Computed values

Formula & Space group & System & Method & Remark & Calculated energy band gap [eV] & experiment \\
\hline
Ba4Ta2WO12 & R3m & - & HSE06 & - & 4.35 & - \\
SrPdBr6 & R-3m & - & HSE06 & doubtful: it relaxed to a cell whose proportions differ from the given one's by over 8% & 1.58 & - \\
Cs$_3$Mo$_2$I$_9$ & P6$_3$/mmc & - & r2SCAN+U+rVV10 & - & 2.16 & - \\
CuCr$_4$SnSe$_8$ & F-43m & - & HSE06 & - & 0.00 & - \\
NaBaP3O9 & P212121 & on the r2SCAN structure & evGW0 & - & 9.66 & - \\
Ni$_2$CuAl$_3$ & Cmmm & at p = 10 GPa & HISS & - & 0.00 & - \\
InGeBi & Cm & constrained to the InGeSb lattice & AM05 & - & 0.00 & - \\
Ge$_2$Sn$_4$Se$_5$Te & P3m1 & biaxially strained by -1.5% in the (11-20) plane, cell otherwise fixed & HSE12 & - & 0.41 & - \\
K2CdSiS4 & I-42m & - & LC-ωPBE & - & 7.76 & - \\
Ca5Ta4O15 & P-3c1 & - & HSE06 & - & 4.93 & - \\
ScTiS & P4/nmm & - & r2SCAN & - & 0.00 & - \\
Au$_2$Cu & - & slab cut parallel to the (001) plane, thickness ~11 Å, Ag replacing the outermost Au atoms & HISS & - & 0.00 & - \\
ordered In$_{0.25}$Ga$_{0.75}$N & P-43m & - & G0W0 with spin-orbit coupling & - & 2.29 & In0.25Ga0.75N (alloy, P63mc): band gap 2.55 eV (film, 105 nm, 295 K, optical transmission) \\
Co$_4$Al$_2$O$_9$ & P-3c1 & - & HSE06 & - & 3.84 & - \\
B10N8AsP & C222 & - & HSE06 & - & 1.06 & - \\
C$_8$H$_8$Br$_2$N$_2$O$_3$ & Cc & - & HSE06 & - & 3.87 & - \\